Simulation summary

When CaRh$_4$Sb$_2$ in P4$_2$/mnm is calculated with r2SCAN meta-GGA, the volume per atom is 18.4 A^3/atom.

When Ti$_2$Pd$_3$NiGe$_3$ in Amm2 (under biaxial strain of -2.25% in the (001) plane) is calculated with DFT (PBEsol), the volume per atom is 14.5 A^3/atom.

We ran r2SCAN meta-GGA on CaLa$_2$Y in R3m and found that its volume per atom is 38.4 A^3/atom.

We ran r2SCAN meta-GGA on ScPdNi$_4$ in F-43m and found that its volume per atom is 12.6 A^3/atom.

When Mg$_6$S$_2$Te$_3$Se in Cm is calculated with r2SCAN meta-GGA, the volume per atom is 28.5 A^3/atom.

When FrLiMgSe$_2$ in I-4m2 is calculated with r²SCAN+rVV10, the volume per atom is 28.0 A^3/atom.

We ran r2SCAN meta-GGA on Ag$_4$TeF$_{10}$ in I4/m and found that its volume per atom is 13.7 A^3/atom.

When SrPtWO6 in P312 is calculated with DFT (PBEsol), the volume per atom is 14.0 A^3/atom.

We ran r2SCAN meta-GGA on Sc$_3$BO$_6$ in Cmc2$_1$ and found that its volume per atom is 10.1 A^3/atom.

When Hf$_4$Zr$_2$GaBi$_2$ in Amm2 is calculated with SCAN+rVV10, the volume per atom is 21.6 A^3/atom.

When Pu$_2$NiSb$_4$ in P-4m2 is calculated with r²SCAN+rVV10, the volume per atom is 24.7 A^3/atom.

We ran r2SCAN meta-GGA on UHf$_2$C$_3$ in P-3m1 and found that its volume per atom is 13.5 A^3/atom.

We ran r2SCAN meta-GGA on K$_3$H$_5$P$_4$O$_{14}$ in C2/c and found that its volume per atom is 12.6 A^3/atom. Measurements on it find a volume of 12.66 Å³/atom (diffraction).

We ran PET-MAD-S 1.6 (machine-learned potential) on RbAgPo in P4/nmm and found that its volume per atom is 35.0 A^3/atom.

We ran HSE06 hybrid DFT on Ga$_2$InPAs$_2$ in P3m1 (under biaxial strain of -1.5% in the (0001) plane) and found that its volume per atom is 23.2 A^3/atom.

When IrAg71Al8 in P4/m is calculated with r2SCAN meta-GGA, the volume per atom is 17.0 A^3/atom.

When CuAgB2S2Se2 in C2 (+0.8% biaxial strain in the (010) plane) is calculated with DFT-LDA, the volume per atom is 15.9 A^3/atom.

We ran r2SCAN meta-GGA on CrB-type ScSi and found that its volume per atom is 18.1 A^3/atom.

When γ-GaSe (under uniaxial strain of +1.6% in the [1-100] direction) is calculated with rev-vdW-DF2, the volume per atom is 25.2 A^3/atom. Experimentally, unstrained GaSe (P63/mmc) has a volume of 24.24 Å³/atom (diffraction).

We ran SevenNet-0+D3(BJ) (machine-learned potential) on NaTiPO$_5$ in C2/c and found that its volume per atom is 11.3 A^3/atom.

We ran r²SCAN+rVV10 on InGaSe in I4/mmm and found that its volume per atom is 24.4 A^3/atom.

We ran r2SCAN meta-GGA on Sc$_3$Fe$_2$RuSi$_3$ in Amm2 (remark: doubtful: it relaxed to a cell whose proportions differ from the given one's by over 8%) and found that its volume per atom is 15.6 A^3/atom.

When Ti2PtGa in I4/mmm is calculated with r2SCAN meta-GGA, the volume per atom is 15.6 A^3/atom.

When Ba$_2$AuZn in R3m is calculated with r²SCAN+rVV10, the volume per atom is 38.8 A^3/atom.

We ran SevenNet-l3i5+D3(BJ) (machine-learned potential) on C$_2$Cl$_4$N$_3$P in Cmcm (at 0.5 GPa) and found that its volume per atom is 19.0 A^3/atom.

We ran r2SCAN meta-GGA on CsAcO2 in R-3m and found that its volume per atom is 22.9 A^3/atom.

We ran HSE06 hybrid DFT on KCaVO$_4$ in P-1 and found that its volume per atom is 18.8 A^3/atom.

We ran r2SCAN meta-GGA on HgBe$_4$TeSe$_3$ in R3m and found that its volume per atom is 20.2 A^3/atom.

We ran TPSSh on SnS$_2$ in I-42d and found that its volume per atom is 30.5 A^3/atom.

When BiNbO4 in Pnna is calculated with PBE+D3, the volume per atom is 14.0 A^3/atom. Experiment gives it a volume of 13.83 Å³/atom (diffraction).

When Sr$_2$Pb$_3$Si$_3$O$_{11}$ in P-6 is calculated with r2SCAN meta-GGA, the volume per atom is 16.0 A^3/atom.

We ran r²SCAN+U on Cu$_6$Mn$_9$O$_{20}$ in C2/m and found that its volume per atom is 10.4 A^3/atom.